Calculated properties

GaCl$_2$Br (space group C2/m), at 4.5 GPa
functional: r²SCAN+D3(BJ)
theoretical band gap: 4.26 eV

L21 InAg$_2$Gd
functional: r2SCAN meta-GGA
largest atomic moment: 7.13 μB
magnetisation: 0.00 T
size of the spin polarisation at Fermi level: 0.00 %
lead of parallel spins over the best other order: -14 meV per magnetic atom

Ir$_8$Co (space group I4/mmm), Ti as a dilute alloying solute
functional: r2SCAN meta-GGA
heat of solution of Ti: -2.71 eV
heat of solution of Ti at saturation: 0.57 eV
change of volume by one atom of Ti: 0.4 Å³

tetragonal BaTiO3 (space group P4mm)
functional: r2SCAN meta-GGA
energy of formation: -3.41 eV/atom
measured: formation enthalpy = -1659.8 kJ/mol (298 K)

RhKCs$_2$H$_6$ (space group Fm-3m)
functional: r2SCAN meta-GGA
theoretical band gap: 2.97 eV

Au3In (space group Pmmn)
functional: r2SCAN meta-GGA
volume: 18.4 Å³/atom
measured: volume = 17.98 Å³/atom (diffraction)

MnCuAl2 (space group I4/mmm)
functional: r2SCAN meta-GGA
largest atomic moment: 3.08 μB
magnetisation: 0.00 T
size of the spin polarisation at Fermi level: 0.00 %
lead of parallel spins over the best other order: -165 meV per magnetic atom

WCs$_2$I$_2$Cl$_4$ (space group I4/mmm)
functional: r²SCAN+U+rVV10
field gradient Vzz (I): 43.3 ×10²¹ V/m²
field gradient's asymmetry (I): 0.00
quadrupole coupling size (I): 720 MHz
highest NQR line (I): 216 MHz
field gradient Vzz (Cl): 11.5 ×10²¹ V/m²
field gradient's asymmetry (Cl): 0.56

silicon (Si), Au-Sb pair (AuSi–SbSi)
functional: r2SCAN meta-GGA
remark: at or just beyond a band edge in HSE06
transition level above valence band (-1/-2): 0.97 eV

MoTi$_3$C$_3$(001) surface (space group Cmcm), 4.3 Å thick film
functional: DFT (PBEsol)
work function: 3.99 eV

YSbSe$_3$ (space group R3m)
functional: r²SCAN+rVV10
volume: 27.7 Å³/atom

Mn$_2$BaSb$_2$ (space group I4/mmm), T = 300 K
functional: r²SCAN+rVV10
lattice thermal conductivity (a): 3.2 W/(m K)
lattice thermal conductivity (b): 3.2 W/(m K)
lattice thermal conductivity (c): 1.7 W/(m K)